{"compound": "Cu5Au", "space_group": "Cmmm", "method": "PET-MAD-S 1.6 (machine-learned potential)", "ΔEf [eV atom⁻¹]": -0.02}
{"compound": "CuZr2Si", "space_group": "Pmn21", "method": "r2SCAN", "ΔEf [eV atom⁻¹]": -0.60}
{"compound": "Al4NiGdGe2", "space_group": "R-3m", "method": "PBEsol", "ΔEf [eV atom⁻¹]": -0.52}
{"compound": "Rb2CeCu2Se4", "space_group": "C2/m", "method": "r²SCAN+rVV10", "ΔEf [eV atom⁻¹]": -1.27}
{"compound": "PbCl6F2", "space_group": "P-1", "method": "r²SCAN+rVV10", "ΔEf [eV atom⁻¹]": -0.91}
{"compound": "UDy2Rb2S6", "space_group": "C2/m", "method": "r²SCAN+rVV10", "ΔEf [eV atom⁻¹]": -2.07}
{"compound": "PtPd4V5", "space_group": "P4/mmm", "method": "r2SCAN", "ΔEf [eV atom⁻¹]": -0.30}
{"compound": "Y3Au2Zn4", "space_group": "C2/m", "method": "r2SCAN", "ΔEf [eV atom⁻¹]": -0.63}
{"compound": "Au3Ca2", "space_group": "Immm", "method": "r2SCAN", "ΔEf [eV atom⁻¹]": -0.80}
{"compound": "filled skutterudite Os4NdP12", "method": "r2SCAN", "ΔEf [eV atom⁻¹]": -0.68}
{"compound": "Rb2SeS4", "space_group": "C2", "method": "HSE06+D3", "ΔEf [eV atom⁻¹]": -0.65}
{"compound": "Si4As7N", "space_group": "R3", "method": "rev-vdW-DF2", "remark": "doubtful: it includes the strain energy of another functional's geometry", "ΔEf [eV atom⁻¹]": 0.11}
{"compound": "Hg3Sb2Br2", "space_group": "P-1", "method": "r²SCAN+D3(BJ)", "ΔEf [eV atom⁻¹]": -0.32}
{"compound": "Ba4Al3Sn", "space_group": "Pmm2", "method": "r2SCAN", "ΔEf [eV atom⁻¹]": -0.37}
{"compound": "GdC2", "space_group": "I4/mmm", "method": "r2SCAN", "ΔEf [eV atom⁻¹]": -0.31, "experimental value": "formation enthalpy = -25 kcal/mol (298 K)"}
{"compound": "Na2BaMg(PO4)2", "space_group": "P-3", "method": "r2SCAN", "ΔEf [eV atom⁻¹]": -2.81}
{"compound": "FeB-type PtY", "method": "vdW-DF2", "ΔEf [eV atom⁻¹]": -1.46, "experimental value": "formation enthalpy = -208 kJ/mol (powder, direct synthesis calorimetry at 1473 K)"}
{"compound": "C13H9F2NO", "space_group": "P-1", "method": "r²SCAN+rVV10", "ΔEf [eV atom⁻¹]": -0.26}
{"compound": "SnNb2O6", "space_group": "C2/c", "method": "rVV10", "ΔEf [eV atom⁻¹]": -2.60}
{"compound": "FeIrCaP2", "space_group": "I-4m2", "method": "r2SCAN", "ΔEf [eV atom⁻¹]": -0.80}
{"compound": "Rh2NbIn", "space_group": "P4/mmm", "method": "r2SCAN", "ΔEf [eV atom⁻¹]": -0.50}
{"compound": "Sn6GaLa3", "space_group": "Cmmm", "method": "r2SCAN", "ΔEf [eV atom⁻¹]": -0.66}
{"compound": "Lu0.75Y0.25VO3", "space_group": "Pnma", "system": "disordered solid solution", "method": "r²SCAN+U", "ΔEf [eV atom⁻¹]": -3.26}
{"compound": "Cr4Cu3O12", "space_group": "Im-3", "method": "r²SCAN+U", "ΔEf [eV atom⁻¹]": -1.55}
{"compound": "C14H18N4Se2", "space_group": "P-1", "method": "r²SCAN+rVV10", "ΔEf [eV atom⁻¹]": -0.02}
{"compound": "Bi2ZrNb3P2", "space_group": "P3m1", "method": "r²SCAN+SOC", "ΔEf [eV atom⁻¹]": -0.61}
{"compound": "InSb0.933N0.067", "space_group": "F-43m", "system": "disordered solid solution", "method": "r²SCAN+rVV10", "ΔEf [eV atom⁻¹]": -0.15}
{"compound": "ThBa3F10", "space_group": "Cmcm", "method": "r2SCAN", "ΔEf [eV atom⁻¹]": -4.30}
{"compound": "ScYTl2Te3S", "space_group": "Pm", "method": "PBEsol", "ΔEf [eV atom⁻¹]": -1.08}
{"compound": "Sr2In17", "space_group": "R-3m", "method": "r2SCAN", "ΔEf [eV atom⁻¹]": -0.18}
{"compound": "osmium digermanide", "space_group": "C2/m", "method": "revPBE", "ΔEf [eV atom⁻¹]": -0.05}
{"compound": "La(OH)Se", "space_group": "P21/m", "method": "r2SCAN", "ΔEf [eV atom⁻¹]": -2.22}